{"formula": "CsCl-type LaAg", "sg": "#221", "xc": "LAK", "isotropic shear modulus [GPa]": 17.0, "isotropic Young's modulus [GPa]": 45.5, "isotropic Poisson's ratio": 0.337, "elastic constant C11 [GPa]": 66.0, "elastic constant C12 [GPa]": 37.0, "elastic constant C13 [GPa]": 37.0, "experiment": "C11 60.3 GPa (270 K, elastic constant measurement), C12 43.2 GPa (270 K, elastic constant measurement)"}
{"formula": "B4C", "sg": "Cm", "xc": "HSE06+D3", "isotropic shear modulus [GPa]": 217, "isotropic Young's modulus [GPa]": 508, "isotropic Poisson's ratio": 0.171, "experiment": "B4C (R-3m): shear modulus 193 GPa (polycrystal, 295 K, ultrasonic pulse-echo overlap), Poisson's ratio 0.165 (ceramic); B4C (phase not stated): Young's modulus 457 GPa (ceramic, 298 K, dense single-phase)"}
{"formula": "α-beryllium monoxide", "xc": "DFT (PBEsol)", "isotropic shear modulus [GPa]": 155, "isotropic Young's modulus [GPa]": 375, "isotropic Poisson's ratio": 0.213, "elastic constant C11 [GPa]": 437, "elastic constant C12 [GPa]": 125, "elastic constant C13 [GPa]": 89.8, "experiment": "shear modulus 161.8 GPa (bromellite, ultrasonic), Young's modulus 400 GPa (ceramic, hot-pressed), Poisson's ratio 0.26 (ceramic), C11 470 GPa (bromellite, 298 K), C12 126.5 GPa (single crystal, 300 K), C13 88.4 GPa (bromellite, single crystal)"}
{"formula": "perovskite potassium metatantalate", "xc": "vdW-DF3-opt2", "isotropic shear modulus [GPa]": 128, "isotropic Young's modulus [GPa]": 317, "isotropic Poisson's ratio": 0.236, "elastic constant C11 [GPa]": 447, "elastic constant C12 [GPa]": 77.5, "elastic constant C13 [GPa]": 77.5, "experiment": "shear modulus 124 GPa, Young's modulus 316 GPa, Poisson's ratio 0.27, C11 434.4 GPa (cubic perovskite, single crystal, Brillouin scattering), C12 102.7 GPa (cubic perovskite, single crystal, Brillouin scattering)"}
{"formula": "orthorhombic LaGaO3", "sg": "Pnma", "xc": "vdW-DF3-opt2", "isotropic shear modulus [GPa]": 80.7, "isotropic Young's modulus [GPa]": 208, "isotropic Poisson's ratio": 0.285, "elastic constant C11 [GPa]": 241, "elastic constant C12 [GPa]": 95.8, "elastic constant C13 [GPa]": 104}
{"formula": "CoSb3", "sg": "Im-3", "xc": "revPBE+D3", "isotropic shear modulus [GPa]": 64.3, "isotropic Young's modulus [GPa]": 158, "isotropic Poisson's ratio": 0.231, "elastic constant C11 [GPa]": 210, "elastic constant C12 [GPa]": 41.8, "elastic constant C13 [GPa]": 41.8, "experiment": "shear modulus 61 GPa (skutterudite, 298 K, 99% dense), Young's modulus 136 GPa (skutterudite, 298 K, 99% dense), Poisson's ratio 0.2 (skutterudite, 298 K, 99% dense)"}
{"formula": "delafossite palladium cobalt oxide", "xc": "r2SCAN meta-GGA", "isotropic shear modulus [GPa]": 96.3, "isotropic Young's modulus [GPa]": 253, "isotropic Poisson's ratio": 0.314, "elastic constant C11 [GPa]": 349, "elastic constant C12 [GPa]": 130, "elastic constant C13 [GPa]": 138}
{"formula": "α-wolfram", "xc": "DFT-LDA", "isotropic shear modulus [GPa]": 161, "isotropic Young's modulus [GPa]": 417, "isotropic Poisson's ratio": 0.295, "elastic constant C11 [GPa]": 574, "elastic constant C12 [GPa]": 221, "elastic constant C13 [GPa]": 221, "experiment": "shear modulus 150 GPa (approximate), Young's modulus 411 GPa (bcc), Poisson's ratio 0.28 (polycrystal, 295 K), C11 521 GPa (single crystal), C12 204.5 GPa (single crystal, 298 K)"}
{"formula": "Ni2Si", "sg": "Pnma", "xc": "vdW-DF-cx", "isotropic shear modulus [GPa]": 66.9, "isotropic Young's modulus [GPa]": 181, "isotropic Poisson's ratio": 0.356, "elastic constant C11 [GPa]": 251, "elastic constant C12 [GPa]": 158, "elastic constant C13 [GPa]": 154, "experiment": "Young's modulus 160.88 GPa"}
{"formula": "half-Heusler titanium nickel stannide", "xc": "RPBE", "isotropic shear modulus [GPa]": 64.7, "isotropic Young's modulus [GPa]": 164, "isotropic Poisson's ratio": 0.265, "elastic constant C11 [GPa]": 206, "elastic constant C12 [GPa]": 70.8, "elastic constant C13 [GPa]": 70.8, "experiment": "shear modulus 67.5 GPa (half-Heusler, isotropic polycrystal, printed as c44, RUS), Young's modulus 171.6 GPa, Poisson's ratio 0.271 (half-Heusler, polycrystal, hot-pressed)"}
{"formula": "Cs2KMnF6", "sg": "Fm-3m", "xc": "SCAN", "isotropic shear modulus [GPa]": 19.3, "isotropic Young's modulus [GPa]": 50.3, "isotropic Poisson's ratio": 0.300, "elastic constant C11 [GPa]": 76.8, "elastic constant C12 [GPa]": 24.6, "elastic constant C13 [GPa]": 24.6}
{"formula": "cubic perovskite TlMnCl3", "sg": "Pm-3m", "xc": "optB88-vdW", "isotropic shear modulus [GPa]": 18.6, "isotropic Young's modulus [GPa]": 48.2, "isotropic Poisson's ratio": 0.294, "elastic constant C11 [GPa]": 65.7, "elastic constant C12 [GPa]": 25.7, "elastic constant C13 [GPa]": 25.7}